Computed values

With r²SCAN+rVV10, we obtain for GdI2 in P63/mmc an energy above hull (E_hull) of 0.0 meV per atom, a cohesive energy of the solid of 3.93 eV atom⁻¹, a crystallographic density D_x of 6.24 g/cc and an energy of formation including the spin-orbit interaction of -1.516 eV atom⁻¹.
With a model fitted to full electron-phonon transport (PBEsol, on bands fitted to HSE06's, with spin-orbit coupling), we obtain for GaSi2P in R3m, No. 160 (remark: not converged) an optimal orientation-averaged p-type S²σ from a model fitted to full e-ph matrix elements of 30 μW/(cm K²).
Calculations on Ta4CoC2 in Cmcm, No. 63 with r²SCAN yield an average net Bader charge per Ta atom of 1.38 e, an average net Bader charge per Co atom of -1.42 e and an average net Bader charge per C atom of -2.05 e.
With r²SCAN, we obtain for Ba2Cu2Zn3 in C2/m, No. 12 a Cu NQCC (absolute value) of 25.7 MHz and a frequency of the uppermost Cu NQR line of 13.1 MHz.
Calculations on HfCo4Si2 in P42/mnm, No. 136 (elements: metals) with r²SCAN yield a lowest antisite pair formation energy of 1.39 eV.
With r²SCAN, we obtain for ScTi2B6 in P6/mmm, No. 191 (with the lattice vectors of ScV2B6) a mean distance to the closest neighbouring atom of 1.944 Å and an average distance from the Ti site to its 12 nearest neighbors of 2.347 Å.
Calculations on CsHgAlF6 in Imma, No. 74 with r²SCAN yield an energy above hull (E_hull) of 0.0 meV per atom, a cohesive energy of the solid of 4.10 eV atom⁻¹, a crystallographic density D_x of 5.47 g/cc and an energy of formation including the spin-orbit interaction of -2.980 eV atom⁻¹.
Calculations on Nb3W6Ta2Mo in Immm, No. 71 (at p = 1.5 GPa) with optB86b-vdW yield a density of states within about 0.4 eV of the Fermi energy of 0.578 states/eV per atom.
Calculations on Sr2MnN3 in P-1 (at 600 K) with r²SCAN yield a median mean free path (MFP) of heat-conducting phonons of 14 nm, a κ-weighted median phonon speed of 3.0 km s⁻¹ and a τ_median of heat-conducting phonons of 3.9 ps.
With r²SCAN, we obtain for V4CrIr in Cmmm a nearest-neighbour V–V distance of 2.56 Å, a distance between the nearest vanadium and chromium atoms of 2.57 Å and a distance between the nearest vanadium and iridium atoms of 2.57 Å.
With r²SCAN, we obtain for B-type aluminum metaphosphate in P21/c, No. 14 (600 K) a lattice thermal conductivity along the a axis of 1.7 W/(m K), a lattice thermal conductivity along the b axis of 1.9 W/(m K) and a lattice thermal conductivity along [001] of 2.3 W/(m K).
With r²SCAN, we obtain for CaLaCu2Ge4 in Amm2 a CIE L* of 76, an a* value of 2, a colour coordinate b* of 2 and a C* value in CIELAB color space of 3.
Calculations on a hafnium–nitrogen defect pair (Hf_La–N_O) in hexagonal lanthanum oxide with PBE0 (remark: the host may rearrange around Hf_La–N_O(+6); Hf_La–N_O(+6) may not be converged; the host may rearrange around N_O(+5); N_O(+5) may not be converged) yield a pair binding energy (energy cost of separating the pair) for Hf_La⁺ + N_O⁵⁺ -> (Hf_La-N_O)⁶⁺ of 0.50 eV.
Experiment gives unstrained InSb (F-43m) a volume of 34.12 Å³/atom (diffraction). Calculations on indium antimonide (uniaxially strained by -1.2% along [001]) with GGA-PBEsol yield a volume per atom of 35 A^3/atom.
With HSE, we obtain for SrLa2WO7 in P21/c, No. 14 a theoretical minimum vertical gap between the valence and conduction bands of 4.57 eV, a theoretical fundamental gap including spin–orbit effects of 4.45 eV and a theoretical minimum direct band gap with spin-orbit coupling of 4.51 eV.
With a dielectric-dependent hybrid + spin-orbit coupling, we obtain for the β-Al1.25In0.5Ga0.25O3–β-Ga1.5Al0.5O3 heterointerface, (001) orientation, at the in-plane lattice constant of β-Ga2O3 (remark: this method failed a lab check: barrier for holes) a VBM of β-Al1.25In0.5Ga0.25O3 relative to β-Ga1.5Al0.5O3 of -0.113 eV.
Calculations on La3PdGa3Ge2 in P-62m with r²SCAN yield a Ga 4s PDOS per atom integrated over occupied states of 1.2, a mean energy of the filled gallium 4s states measured from the Fermi level of -6.23 eV, a Ga 4p PDOS per atom integrated over occupied states of 2.0, a mean energy of the filled gallium 4p states measured from the Fermi level of -2.87 eV, a Ge 4s PDOS per atom integrated over occupied states of 1.3 and a mean energy of the filled germanium 4s states measured from the Fermi level of -8.31 eV.
Calculations on Hg2P2O7·2H2O in P-1, No. 2 with r²SCAN yield a ratio of bulk to shear moduli (K/G) of 2.18, a longitudinal sound velocity of 3.53 km s⁻¹, a shear sound velocity of 1.88 km s⁻¹, an average sound velocity of 2.10 km s⁻¹, a θ_D of 280 K and a minimum lattice thermal conductivity κ_min of 0.81 W/(m K).
With r²SCAN+rVV10, we obtain for LaMgInTe3 in Cmcm, No. 63 a principal EFG component V_zz at the La site of 5.08 ×10²¹ V/m², an asymmetry parameter of the electric field gradient at La of 0.26, a La NQCC (absolute value) of 25.3 MHz, a frequency of the uppermost La NQR line of 5.39 MHz, a principal EFG component V_zz at the Mg site of -0.82 ×10²¹ V/m² and an asymmetry parameter of the electric field gradient at Mg of 0.06.
With r²SCAN+U, we obtain for Sr4CoSbO8 in Cmmm, No. 65 a Néel temperature T_N of 33 K, a magnetic ordering temperature in the mean-field approximation of 78 K, a θ_CW of -73 K, an energy span of the magnon dispersion of 11 meV and a maximum magnon propagation speed of 6.2 km s⁻¹.
With r²SCAN+rVV10, we obtain for LaAgSe2 in Pm, No. 6 a hole eff. mass (10° from ab-plane normal) of 0.24 m0, a hole effective mass along the b axis of 1.4 m0 and a m* of holes at 10° from the a-axis of 3.7 m0.
Calculations on lanthanum on the mercury site in AgHg2GaS4 in I-42m, No. 121 (at the allowed chemical potentials that minimize its formation energy) with r²SCAN with HSE06 band edges yield a formation energy with the Fermi level at midgap of 0.75 eV.
Calculations on WRe2S5Te in P3m1, No. 156 with r²SCAN+D3(BJ) yield a volume per atom of 19 A^3/atom.
With r²SCAN+rVV10, we obtain for MnFePo2 in Pccm a net magnetic moment μ of 0.0 μB per atom.